First-principles data

orthorhombic Sc2TeY (space group Pnma, no. 62) by r²SCAN → cell volume per atom 26.9 Å³ per atom
r-BN (space group R3m, no. 160), under uniaxial strain of +1.5% in the [11-20] direction by r2SCAN+rVV10 → cell volume per atom 8.9 Å³ per atom [lab value: unstrained BN (F-43m): volume 5.91 Å³/atom (diffraction)]
rhombohedral IrO12Y6 (space group R-3, no. 148) by r²SCAN → cell volume per atom 13.5 Å³ per atom
Na5Ca3Sb2O10 (space group P1) by r2SCAN+U → cell volume per atom 13.0 Å³ per atom